crystal	symmetry	case	measured	method	remark	maximum zone-center phonon frequency (no LO-TO splitting) [cm^-1]
TiAgPt₂	P6̄m2, no. 187	-	-	DFT (PBEsol)	without LO-TO splitting	303
LaAl₆	Pm3̄m, no. 221	-	-	DFT-LDA	without LO-TO splitting	599
table salt	-	under 8 GPa	NaCl (Fm-3m): highest zone-centre phonon 164 cm⁻¹ (film, far-infrared transmission)	DFT (PBEsol)	doubtful; without LO-TO splitting	260
MgGa2Te4	I-4	-	-	r2SCAN+rVV10	without LO-TO splitting	260
ordered AlP₀.₅As₀.₅	P4̄m2, no. 115	-	-	DFT (PBEsol)	without LO-TO splitting	437
ZrNbC	R3m, no. 160	-	-	PET-MAD-S 1.6 (machine-learned potential)	without LO-TO splitting	580
Ra₂CaCl₆	Immm, no. 71	-	-	r2SCAN+rVV10	without LO-TO splitting	204
anatase titania	-	under biaxial strain of +1% in the (001) plane	unstrained TiO2 (anatase, I41/amd): highest zone-centre phonon 639 cm⁻¹ (powder, Raman)	DFT (PBEsol)	without LO-TO splitting	597
YPtAs	F4̄3m, no. 216	-	-	PET-OMAD-S (machine-learned potential)	without LO-TO splitting	196
BeZnS₂	P4̄m2, no. 115	-	-	DFT (PBEsol)	without LO-TO splitting	566
Cs6W2MoO12	Fddd	-	-	r2SCAN meta-GGA	without LO-TO splitting	933
AuAg₂Sb	P3m1, no. 156	-	-	DFT (PBEsol)	without LO-TO splitting	164
beta-diantimony tetroxide	-	-	-	HSE06 hybrid DFT	without LO-TO splitting	828
ZrCoAs	F-43m	-	-	AM05	without LO-TO splitting	259
Al4TeSe2S	P3m1	-	-	MACE-MPA-0+D3(BJ) (machine-learned potential)	without LO-TO splitting	417
YB3O6	P-6m2	-	-	r2SCAN meta-GGA	without LO-TO splitting	1539